DFT results

formula; space group; system; measured; method; remark; result
TlKRb₂Cl₄; P2/m, monoclinic; -; -; r²SCAN+rVV10; -; "computed smallest direct band-gap energy E_g,dir 4.46 eV; computed electronic band gap E_g with SOC included 4.16 eV"
Tl₂SrPo₂; R3̄m, rhombohedral; -; -; r²SCAN+rVV10; -; "computed smallest direct band-gap energy E_g,dir 1.60 eV; computed electronic band gap E_g with SOC included 0.66 eV"
CrTlBr₄; C2/c, monoclinic; -; -; DFT-HSE06; -; "computed smallest direct band-gap energy E_g,dir 2.27 eV; computed electronic band gap E_g with SOC included 2.23 eV"
MgCdSe2; P-4m2; -; -; r²SCANh; -; "computed smallest direct band-gap energy E_g,dir 2.59 eV; computed electronic band gap E_g with SOC included 2.47 eV; D_calc 4.46 g/cm³; energy relative to the most stable decomposition products 5 meV atom⁻¹"
Tl2LaTbSe4; P2/m; -; -; DFT-HSE06; 4f levels left out; "computed smallest direct band-gap energy E_g,dir 1.97 eV; computed electronic band gap E_g with SOC included 1.74 eV; computed minimum direct band gap with spin-orbit coupling 1.96 eV"
HgLiPO₄; P4̄2₁m, tetragonal; -; -; DFT-HSE06; -; "computed smallest direct band-gap energy E_g,dir 4.37 eV; computed electronic band gap E_g with SOC included 3.60 eV; computed minimum direct band gap with spin-orbit coupling 4.30 eV"
C₂₀H₃₄N₂NiO₁₀; P1̄, triclinic; -; -; DFT-HSE06; -; computed smallest direct band-gap energy E_g,dir 3.89 eV
Ag2MgO4; I41/a; -; -; DFT-HSE06; -; "computed smallest direct band-gap energy E_g,dir 2.40 eV; computed electronic band gap E_g with SOC included 2.37 eV"
CdK₂CsH₅; I4/mcm, tetragonal; -; -; DFT-HSE06; -; "computed smallest direct band-gap energy E_g,dir 3.89 eV; computed electronic band gap E_g with SOC included 3.85 eV"
Ag2CdSiTe4; I-42m; -; -; DFT-HSE06; -; "computed smallest direct band-gap energy E_g,dir 1.11 eV; computed electronic band gap E_g with SOC included 0.88 eV; computed minimum direct band gap with spin-orbit coupling 0.88 eV"
FrLa2CuS4; Cmcm; -; -; r²SCAN+rVV10; -; "computed smallest direct band-gap energy E_g,dir 1.19 eV; computed electronic band gap E_g with SOC included 1.17 eV; computed minimum direct band gap with spin-orbit coupling 1.17 eV"
SnCdAg₂Te₄; I4̄2m, tetragonal; -; -; DFT-HSE06; -; computed smallest direct band-gap energy E_g,dir 0.59 eV
Ge₃PO₄F₃; R3, rhombohedral; -; -; DFT-HSE06; -; "computed smallest direct band-gap energy E_g,dir 5.72 eV; computed electronic band gap E_g with SOC included 5.57 eV"
Cs4Be3O5; C2/c; -; -; DFT-HSE06; -; "computed smallest direct band-gap energy E_g,dir 4.82 eV; computed electronic band gap E_g with SOC included 4.77 eV"
BaTeO3; P21/m; -; smallest direct gap 3.8 eV (powder, diffuse reflectance), optical gap 3.8 eV (from a Tauc plot for direct transitions, at an unstated temperature, by diffuse reflectance, on a powder); DFT-HSE06; -; "computed smallest direct band-gap energy E_g,dir 3.89 eV; computed electronic band gap E_g with SOC included 3.89 eV; computed minimum direct band gap with spin-orbit coupling 3.89 eV"
Mg3HgTe4; P-43m; -; -; DFT-HSE06; -; computed smallest direct band-gap energy E_g,dir 1.99 eV
Be4MnSe5; I-4; -; -; DFT-HSE06; -; computed smallest direct band-gap energy E_g,dir 3.70 eV
USc₃Rb₃S₈; R3̄m, rhombohedral; -; -; DFT-HSE06; -; computed smallest direct band-gap energy E_g,dir 2.38 eV
SnFrAs; P6₃mc, hexagonal; -; -; DFT-HSE06; -; "computed smallest direct band-gap energy E_g,dir 0.58 eV; computed electronic band gap E_g with SOC included 0.36 eV; computed minimum direct band gap with spin-orbit coupling 0.44 eV"
pyrope garnet Al₂Mg₃Si₃O₁₂; -; at the r2SCAN geometry; band gap 8.7 eV (pyrope, 300 K, normal-incidence specular reflectance); G₀W₀@PBE; -; computed smallest direct band-gap energy E_g,dir 8.29 eV
MnI₂·2H₂O; C2/m, monoclinic; -; -; DFT-HSE06; -; computed smallest direct band-gap energy E_g,dir 4.06 eV
Cu2SnSeS2; Cmc21; -; -; DFT-HSE06; -; computed smallest direct band-gap energy E_g,dir 0.60 eV
PuNa₂Cs₃Cl₉; P3̄m1, trigonal; -; -; DFT-HSE06; -; computed smallest direct band-gap energy E_g,dir 1.50 eV
PbCeF6; P2/c; -; -; DFT-r2SCAN; -; "computed smallest direct band-gap energy E_g,dir 1.89 eV; computed electronic band gap E_g with SOC included 1.74 eV"
Rb2AgGdCl6; Fm-3m; -; -; r²SCAN+rVV10; -; computed smallest direct band-gap energy E_g,dir 3.18 eV
CaSrGe; Pnma, orthorhombic; -; -; DFT-HSE06; -; "computed smallest direct band-gap energy E_g,dir 0.88 eV; computed electronic band gap E_g with SOC included 0.86 eV"
C₂₆H₂₄Cl₆N₂O₂Pt; P1̄, triclinic; -; -; DFT-HSE06; -; "computed smallest direct band-gap energy E_g,dir 2.88 eV; computed electronic band gap E_g with SOC included 2.88 eV; computed minimum direct band gap with spin-orbit coupling 2.93 eV"
KTaWO6; Ima2; -; -; DFT-HSE06; -; "computed smallest direct band-gap energy E_g,dir 4.98 eV; computed electronic band gap E_g with SOC included 4.72 eV; computed minimum direct band gap with spin-orbit coupling 4.91 eV"
orthoferrosilite (FeSiO₃); -; -; -; DFT-HSE06; -; computed smallest direct band-gap energy E_g,dir 3.22 eV
α-VAgO₃; -; -; -; GW (G₀W₀@r²SCAN); -; "computed smallest direct band-gap energy E_g,dir 3.51 eV; QP weight at the VBM 0.72; CBM quasiparticle weight Z 0.71; computed electronic band gap E_g with SOC included 3.26 eV; computed minimum direct band gap with spin-orbit coupling 3.47 eV"
hydroxylborite (Mg₃BO₆H₃); -; -; -; DFT-HSE06; -; computed smallest direct band-gap energy E_g,dir 5.35 eV
beta-Na₂S₂; -; -; -; PBE0; -; computed smallest direct band-gap energy E_g,dir 3.08 eV